Calculated properties

compound & space group & theory & bulk modulus B [GPa] & experiment \\
\hline
TiSc4O4 & I4/m, tetragonal & DFT (PBEsol) & 172 & - \\
C7H16F3NO3S & P-1 & r²SCAN+rVV10 & 10 & - \\
Zn4Pt3 & R-3m, rhombohedral & hybrid DFT (HSE06) & 143 & - \\
MoUB4 & Cmmm, orthorhombic & DFT (r2SCAN) & 232 & - \\
Ti2Mo & C2/m & DFT (r2SCAN) & 151 & - \\
RuBaGeO6 & P312, trigonal & SevenNet-l3i5 (machine-learned potential) & 83 & - \\
pyrite-type MnSe2 & - & DFT (r2SCAN) & 56 & bulk modulus 56.1 GPa (powder, synchrotron X-ray diffraction in a diamond-anvil cell) \\
Al3Ga2P5 & Imm2, orthorhombic & DFT (r2SCAN) & 90 & - \\
LiPdZr4 & P4/mmm, tetragonal & hybrid DFT (HSE06) & 72 & - \\
CrMo2BO6 & Pnma & r²SCAN+U & 195 & - \\
β-GaO2H & - & r²SCAN+rVV10 & 163 & - \\
GaIr5Sc6 & Immm, orthorhombic & DFT (r2SCAN) & 161 & - \\
Pd6HfLa & P4/mmm, tetragonal & DFT (r2SCAN) & 147 & - \\
AlPd3Y4 & Pmm2, orthorhombic & DFT (r2SCAN) & 80 & - \\
TaTl2KSe4 & I-42m, tetragonal & DFT (r2SCAN) & 20 & - \\
NiPd7 & Fm-3m & DFT (r2SCAN) & 185 & - \\
Ti3TeS5 & P3m1 & r²SCAN+rVV10 & 39 & - \\
tetragonal YLiF4 & - & BLYP & 75 & bulk modulus 81 GPa \\
AlN & - & DFT (r2SCAN) & 212 & bulk modulus 200 GPa (polycrystal, ultrasonic) \\
GaSc4AsSe2 & P2/m, monoclinic & DFT (r2SCAN) & 81 & - \\
Ba3CaSn2O6 & P-3m1 & DFT (r2SCAN) & 67 & - \\
BaPdPtGa & R3m & DFT (r2SCAN) & 66 & - \\
Ir6VTi & P4/mmm, tetragonal & DFT (r2SCAN) & 335 & - \\
GaSiAsSe & R3m, rhombohedral & DFT (r2SCAN) & 25 & - \\
Ga3AuZr4 & Pmm2, orthorhombic & DFT (r2SCAN) & 125 & - \\
FeSi22O48As & P1, triclinic & DFT (r2SCAN) & 38 & - \\
NaPt2Se3 & P63mc & DFT (r2SCAN) & 37 & - \\
ilmenite TiFeO3 & R-3, rhombohedral & LAK, under hydrostatic pressure & 195 & bulk modulus 177 GPa (ilmenite, isothermal, K' fixed at 4, high-pressure X-ray diffraction) \\
AlGa2Ta & I-4m2, tetragonal & DFT (r2SCAN) & 146 & - \\
Al5In4Be4LiSi6N20 & Pc, monoclinic & DFT (r2SCAN) & 198 & - \\
NbAuS2 & P6_3/mmc, hexagonal & DFT (r2SCAN) & 115 & - \\
Sn6Fe6Tb & Cmcm, orthorhombic & DFT (r2SCAN) & 105 & - \\